When Hf2Zn2In [P4/mbm] is calculated with r2SCAN meta-GGA, the states at Fermi level with spin-orbit coupling is 0.32 per eV per atom. We ran r2SCAN meta-GGA on Ca3Cu4Zn2 [C2/m] and found that its elastic constant (C46) is 6.7 GPa. When NbCoAl5 [P4/mmm] is calculated with r2SCAN meta-GGA, the resistivity times mean free path along worst axis is 21.6 ×10⁻¹⁶ Ω m². When RbLi2PSe4 [I-42m] is calculated with r2SCAN+rVV10, the quadrupole coupling size (Li) is 0.119 MHz, the highest NQR line (Li) is 0.060 MHz, the field gradient Vzz (P) is 0.054 ×10²¹ V/m², the field gradient's asymmetry (P) is 0.00, the field gradient Vzz (Se) is 48.3 ×10²¹ V/m² and the field gradient's asymmetry (Se) is 0.16. When Sc5ZnIn4 [P4/mmm] is calculated with r2SCAN meta-GGA, the field gradient Vzz (Zn) is 3.20 ×10²¹ V/m², the field gradient's asymmetry (Zn) is 0.00, the quadrupole coupling size (Zn) is 9.43 MHz and the highest NQR line (Zn) is 2.83 MHz. When Cu3Os4O12 [C2/m] is calculated with r2SCAN+U (remark: the magnetic order is undecided), the largest atomic moment is 1.11 μB and the magnetisation is 0.00 T. When Cu(i) in Mo2O4(P2O7) [Pnma] is calculated with r2SCAN with HSE06 band edges (remark: further charges may be stable), the zero phonon line (electron capture at charge +2) is 2.23 eV, the relaxation energy (electron capture at charge +2) is 0.68 eV, the emission peak if radiative (electron capture at charge +2) is 1.55 eV and the emission width at 300 K (electron capture at charge +2) is 0.56 eV. When Ba7CuAu4 [Cm] is calculated with r2SCAN meta-GGA, the states at the Fermi level is 0.67 per eV per atom. When Na2PoO2(OH)4 [C2/c] is calculated with HSE06 hybrid DFT, the calculated band gap is 3.2 eV. We ran r2SCAN meta-GGA on CaMgMo2N6 [P1] (biaxial ε_∥ = +2%, (010) plane) and found that its calculated smallest direct gap is 0.559 eV. We ran DFT-LDA on GaAl2AsP2 [Cm] and found that its calculated band gap is 1.4 eV. When CaIrSn [P4/nmm] is calculated with r2SCAN meta-GGA, the formation energy is -0.6 eV per atom. We ran HSE06 + SOC on n-type conduction in Cs3HSe2O8 phase III and found that its Seebeck coefficient at 300 K (doping 1e+18 per cm³) is -405 μV/K, its Seebeck coefficient at 300 K (doping 1e+19 per cm³) is -215 μV/K and its Seebeck coefficient at 300 K (doping 1e+20 per cm³) is -70 μV/K. We ran r2SCAN meta-GGA on Ni4ZnSn [C2/m] and found that its interband ε2 (0.5 eV) is 59, its interband ε2 (0.75 eV) is 37, its interband ε2 (1 eV) is 27, its interband ε2 (1.25 eV) is 22, its interband ε2 (1.5 eV) is 17 and its interband ε2 (2 eV) is 11. We ran r2SCAN with HSE06 band edges on N(O) in Y4Si2O7S3 [I41/amd] (at (0, 0.25, 0.15) on a 8e lattice site) (remark: further charges may be stable) and found that its emission width at 300 K (electron capture at charge 0) is 0.54 eV. We ran r2SCAN meta-GGA on YNi2As2 [P4/nmm] and found that its bulk modulus is 134 GPa. We ran r2SCAN meta-GGA on YScAu2Cd2 [P4mm] ((2+2) SL) and found that its density is 9.914 g/cm³, its mean distance to the nearest neighbour is 2.979 Å, its lattice constant a is 3.590 Å, its lattice constant c is 19.56 Å, its mean distance from Sc to its 10 nearest neighbours is 2.986 Å and its mean distance from Y to its 10 nearest neighbours is 3.183 Å. We ran r2SCAN meta-GGA on Eu2Ge [Pnma] and found that its volume is 30 Å³ per atom. In the lab, it shows a volume of 31.35 Å³/atom (diffraction). When BaHgGeSe4 [Ama2] is calculated with r2SCAN+rVV10, the energy above hull is 0.0 meV/atom, the cohesive energy is 3.50 eV/atom, the density is 5.77 g/cm³ and the formation energy with spin-orbit coupling is -0.956 eV/atom. Experimentally, it has a density of 5.812 g/cm³ (orthorhombic, 153 K, X-ray density). When ZnCd4Se5 [R3m] is calculated with DFT (PBEsol), the elastic Debye temperature is 193.7 K. We ran r2SCAN meta-GGA on Rh2IrZn9 [P-1] and found that its plasma frequency is 4.22 eV, its rms Fermi velocity is 5.05 ×10⁵ m/s, its resistivity times mean free path is 14.8 ×10⁻¹⁶ Ω m², its lowest plasma frequency is 3.79 eV, its highest plasma frequency is 4.84 eV and its resistivity times mean free path along best axis is 11.5 ×10⁻¹⁶ Ω m². We ran r2SCAN meta-GGA on LiAcIrO5 [C2/c] and found that its formation energy is -2.0 eV per atom. We ran r2SCAN+rVV10 on Hg3CdS4 [I-42m] and found that its mean Bader basin volume (Hg) is 25.1 Å³, its mean Bader basin volume (Cd) is 20.6 Å³ and its mean Bader basin volume (S) is 26.9 Å³. When P63mc ZnS(10-10) [4H polytype] on Pmn21 Ag3PS4(010) is calculated with r2SCAN+rVV10, the work of separation is 0.499 J/m², the shortest distance across is 2.43 Å and the interface dipole is 0.192 eV.